First-principles data

Task: estimate the DFT-PBEsol result for Ba$_2$ScBiSn$_2$O$_9$ in #65.
Answer: V/N 13.7 Å³ per atom

Q: What does DFT (r2SCAN) give for K$_3$LiRhO$_4$ in #15?
A: The V/N is 16.1 Å³ per atom.

Task: estimate the r²SCAN+U result for Ti$_3$O$_5$ in #36.
Answer: V/N 11.8 Å³ per atom
As measured, Ti3O5 (Cmcm) has a volume of 10.77 Å³/atom (diffraction).

Q: What does PET-MAD-S 1.6 (machine-learned potential) give for TaRh$_7$ in #225?
A: The V/N is 14.1 Å³ per atom.

Q: What does DFT (r2SCAN) give for NaCd in #227?
A: The V/N is 23.9 Å³ per atom.

Task: estimate the r²SCAN-L result for LuAl in #221.
Answer: V/N 21.2 Å³ per atom

Q: What does DFT (r2SCAN) give for Pd$_7$Cu$_2$ in #162?
A: The V/N is 14.2 Å³ per atom.

Task: estimate the DFT-PBEsol result for Ti3Ir2PdGaAl2 in Amm2.
Answer: V/N 15.0 Å³ per atom

Task: estimate the DFT (r2SCAN) result for SnC$_9$Si$_2$ in #115 (+1.2% uniaxial strain along [110]).
Answer: V/N 8.7 Å³ per atom

Q: What does DFT (r2SCAN) give for Mg$_4$SiGe$_3$P$_2$As$_6$ in #1 (-0.75% uniaxial strain along [001])?
A: The V/N is 23.6 Å³ per atom.

Q: What does r²SCAN+rVV10 give for SnSe$_2$ in #122?
A: The V/N is 30.4 Å³ per atom.
Measurements on SnSe2 (P-3m1) find a volume of 25.73 Å³/atom (diffraction).

Q: What does DFT (r2SCAN) give for K$_4$AmNb$_5$O$_{15}$ in #12?
A: The V/N is 12.8 Å³ per atom.